Simulation summary

Calculations on InBi$_2$ (P6/mmm) (+1.6% uniaxial strain along [1-100], other dimensions held) with optB88-vdW yield a density of states within about 0.2 eV of the Fermi level of 0.537 states/eV per atom.

With r2SCAN, we obtain for HoHTe (P-6m2) a nearest neighbours (Ho–H) of 2.29 Å and a nearest neighbours (Ho–Te) of 3.11 Å.

With HSEsol, we obtain for rock-salt YSb (Fm-3m) a lattice constant a of 6.134 Å. Experiment gives it a = 6.163 Å (rock salt, powder XRD refinement).

With r2SCAN, we obtain for a neutral O vacancy in orthorhombic CaZrO3 (Pnma) (site 8d at 0.2 0.56 0.7, O-rich) a defect formation energy of 7.15 eV.

Calculations on B on Si's site next to N on O's site in HfSiO4 (I41/amd) with HSE06 (remark: shallow levels aren't counted) yield a lowest stable charge of -2 e.

With r²SCAN+rVV10 with HSE06 band edges, we obtain for substitutional selenium on the arsenic site ($\mathrm{Se_{As}}$) in Ba$_2$SrAs$_4$ (Fdd2) (site 16b at 0.09 0.33 1.0) a unpaired electrons (charge +1) of 0.00, a unpaired electrons (charge 0) of 1 and a unpaired electrons (charge -1) of 0.00.

With r²SCAN+D4, we obtain for ZrBi (Cmcm) an energy of formation of -0.49 eV/atom.

Calculations on CaRhIn (Pnma) with r2SCAN yield a mean linear thermal expansion (1000 K) of 13.2 ppm/K.

Calculations on MgNbVO$_2$F$_8$ (Cm) (+2.4% uniaxial strain along [100]) with r²SCAN+D3(BJ) (remark: doubtful: two programs disagree under rVV10) yield a lattice constant c of 7.567 Å.

Calculations on Sr$_3$CrTi$_2$O$_9$ (C2/m) with r²SCAN+U yield an elastic constant (C46) of -0.1 GPa.

With r2SCAN, we obtain for Cu2ScAlO4 (P-3m1) (at 600 K) a cubic forces at classical thermal displacements percent of harmonic of 23, a four phonon percent of heat carrying phonons scattering of 19 and a tunnelling percent of conductivity of 6.

Calculations on RbMnScF6 (P312) with r²SCAN+U yield an electron density of states mass of 0.43 m_e, an effective density of conduction states at 300 K of 7e+18 per cm³, a distance to the next conduction band of its spin of 0.42 eV, a distance to the conduction bottom of the other spin of 0.36 eV, a hole mass of 32 m_e and a hole density of states mass of 18 m_e.

With r2SCAN, we obtain for Lu$_2$CuO$_4$ (Cmce) (on the lattice of La2CuO4) a lowest optical phonon at the zone centre (negative if imaginary) of -191.9 cm⁻¹.

Calculations on BaPdPtZn (R3m) with r2SCAN yield an elastic constant (C11) of 118 GPa, an elastic constant (C12) of 42.6 GPa, an elastic constant (C13) of 27.9 GPa, an elastic constant (C33) of 97.4 GPa, an elastic constant (C44) of 13.9 GPa and an elastic constant (C14) of 0.7 GPa.

Calculations on NbGa (Cmcm) with PET-OMat-S (machine-learned potential) (remark: without LO-TO splitting) yield a top optical phonon of 286 cm-1.

Calculations on Si$_2$CN$_4$ (Aea2) (+2.4% uniaxial strain along [100]) with HSE06 yield a lowest optical phonon at the zone centre (negative if imaginary) of 108.2 cm⁻¹.

Calculations on substitutional niobium on the hafnium site ($\mathrm{Nb_{Hf}}$) in Sr$_2$Hf$_3$O$_8$ (C2/m) (site 4h at 0 0.26 0.5) with DD-RSH-CAM yield a transition level above valence band (+1/0) of 4.82 eV, a transition level below conduction band (+1/0) of 2.82 eV, a transition level above valence band (0/-1) of 5.79 eV, a transition level below conduction band (0/-1) of 1.85 eV, a transition level above valence band (-1/-2) of 6.70 eV and a transition level below conduction band (-1/-2) of 0.93 eV.

With r2SCAN, we obtain for Sc$_6$IrAs$_2$ (P-62m) a reflectance (450 nm) of 32 %, a reflectance (550 nm) of 38 %, a reflectance (633 nm) of 49 % and a reflectance (650 nm) of 50 %.

Calculations on Pr$_2$Mn$_2$O$_3$Se$_2$ (I4/mmm) with r2SCAN yield an electrons per atom (filled shells, Se 4p) of 4.9 and a band centre from the valence band top (filled shells, Se 4p) of -3.12 eV.

With r2SCAN, we obtain for Ba$_2$Sn$_3$ (Cmce) (remark: metallic, and in good metals electrons carry most of the heat) a bulk over shear modulus of 2.00, a longitudinal sound speed of 3.11 km/s, a transverse sound speed of 1.70 km/s, a mean sound speed of 1.90 km/s, a Debye temperature of 172 K and a minimum lattice thermal conductivity of 0.33 W/(m K).

Calculations on V$_2$Ni$_3$Pd (Pmm2) with PBEsol yield a transverse speed of sound in a polycrystal of 3.158 km/s and an elastic Debye temperature of 463.3 K.

With r²SCAN+rVV10, we obtain for CuZn(110) in contact with α-MoB-structured MoB(112) a work of separation of 3.29 J/m², a work of adhesion (at most twice the metal's surface energy) of 3.23 J/m², a contact angle of 0 degrees and a spacing of 1.84 Å.

With HSE06, we obtain for Ba3SrMg4 (P4/mmm) a computed band gap of 0.00 eV.

With r2SCAN, we obtain for InGaO$_3$ II (at 300 K) a frequency below which heat is carried (50%) of 65 cm-1 and a frequency below which heat is carried (90%) of 194 cm-1.